formula & space group & system & lab value & method & remark & result \\
\hline
LaZnSbO & P4/nmm & - & - & HSE & - & calculated least direct gap 0.61 eV; density 6.61 g/cm³; energy above competing phases -68 meV/atom \\
Rh$_2$AlSi & Fm$\bar{3}$m & - & - & r²SCAN & - & width of the hyperbolic range of photon energy 0.00 eV; chroma C* 5; lightness L* 68; redness a* 4; yellowness b* 4; least plasma energy over polarisations 5.39 eV \\
strontiofluorite (strontium fluoride) & - & -1.5% biaxial strain in the (110) plane & - & GGA-PBEsol & - & mean electron effective mass 0.51 electron masses \\
ScMnCoRu & F-43m & - & - & r²SCAN & - & net magnetic moment 0.0 μB per atom \\
KGaS$_2$ (potassium thiogallate) & R$\bar{3}$m & - & - & r²SCAN & - & static dielectric constant 16 \\
Mn$_2$Sc$_7$S$_{10}$ & C2/m & - & - & r2SCAN+rVV10 & - & largest atomic moment 4.19 μB; lead of parallel spins over the best other order -11 meV per magnetic atom \\
PdNiGe$_2$(100) slab & Pmn2$_1$ & 7.1 Å film & - & PW91 & - & density of states within about 0.2 eV of the Fermi level 0.471 states/eV per atom \\
zinc-blende boron phosphide & - & -1% uniaxial strain along [111] & unstrained BP (F-43m): band gap 2.0 eV (300 K) & GW (G₀W₀@PBE) & - & calculated band gap 1.8 eV \\
EuNbN2 & R-3m & - & - & GGA-PBE & - & calculated band gap 0.0 eV \\
LiAuO2 & Pmmm & - & - & HSE & - & calculated least direct gap 2.80 eV \\
Th$_3$RhIr$_2$Sn$_3$ & P$\bar{6}$2m & - & - & r²SCAN & - & net magnetic moment 0.0 μB per atom \\
TmPdIn & P$\bar{6}$2m & - & - & r²SCAN & - & volume 21 Å³ per atom \\
Ca$_2$AlAsO$_6$ & R$\bar{3}$ & - & - & HSE & - & calculated least direct gap 4.66 eV \\
Ag$_3$Te$_2$ & P4/nmm & - & - & r²SCAN & - & density 7.89 g/cm³; cohesive energy 2.67 eV/atom; states at Fermi level 0.46 per eV per atom \\
Ta$_5$IrB$_2$ & I4/mcm & - & - & GGA-PBE & - & volume 15 Å³ per atom \\
NaPF$_6$ (sodium hexafluorophosphate) & Fm$\bar{3}$m & - & - & HSE & - & calculated least direct gap 9.80 eV \\
H|Si1Ge1|H at −2.8% strain with 12×10¹² electrons per cm² & - & - & - & LDA (charged gate) & - & Stark shift of the gap -58 meV; capacitance-equivalent thickness 1.63 nm \\
RbOsO4 & I41/a & - & - & r²SCAN & - & density 4.98 g/cm³; cohesive energy 4.77 eV/atom \\
Mo2S3Te & P3m1 & neutral S vacancy (site 3 of 3), 24-atom cell, from the pure elements & - & r2SCAN+D3(BJ) & - & formation energy 3.5 eV \\
V2Ni & I4/mcm & - & - & r²SCAN & - & width of the hyperbolic range of photon energy 0.00 eV; chroma C* 1; lightness L* 82; redness a* 1; yellowness b* 0.00; least plasma energy over polarisations 3.05 eV \\
La2ThSnSe3 & Cc & - & - & r2SCAN+rVV10 & - & density 7.48 g/cm³; energy above competing phases 102 meV/atom; cohesive energy 5.58 eV/atom \\
RbKFe2O4 & F-43m & - & - & r²SCAN & - & calculated least direct gap 3.01 eV \\
cubic cobalt diselenide & - & +2% uniaxial strain along [111], other dimensions held & - & GGA-PBE & - & density of states within about 0.4 eV of the Fermi level 0.730 states/eV per atom; energy relative to the unstrained cell 3.763 meV/atom; uniaxial stress, positive in tension 3.425 GPa \\
CeRh3B & Pm-3m & - & - & r²SCAN & the magnetic order is undecided & net magnetic moment 0.0 μB per atom \\
B2 ScAl & - & - & - & r²SCAN & - & formation energy -0.5 eV per atom \\
HfTaC2 & P-3m1 & - & - & r²SCAN & without LO-TO splitting & highest zone-center phonon frequency 656 cm⁻¹ \\
CaCuGa & Pnma & - & - & r²SCAN & - & volume 19 Å³ per atom \\
CsSc$_5$S$_8$ & C2/m & - & - & r²SCAN & - & energy to give off solid S 2.31 eV per atom; mass that the first step gives off as S 3.7 % \\
Bi$_3$Se$_4$ & R$\bar{3}$m & 2D sheet, 2 layers & - & PBE+D3(BJ) & - & cleavage energy 0.4 J/m² \\
ordered Rb$_{0.5}$Na$_{0.5}$BF$_4$ & P$\bar{3}$ & - & - & HSE & - & calculated least direct gap 10.26 eV \\
PbSiCS & R3m & 2D sheet, 1 layer & - & PET-MAD-S 1.6+D3(BJ) (machine-learned potential) & - & cleavage energy 0.3 J/m² \\
LiOCN (lithium cyanate) & R3m & - & - & r²SCAN & - & mean surface energy of the equilibrium shape 0.22 J/m²; share of the equilibrium shape on its main form of face 74 %; flatness of the equilibrium shape 1; elongation of the equilibrium shape 2.01; sphericity of the equilibrium shape 0.78; formation energy of a 5 nm particle -1.048 eV per atom \\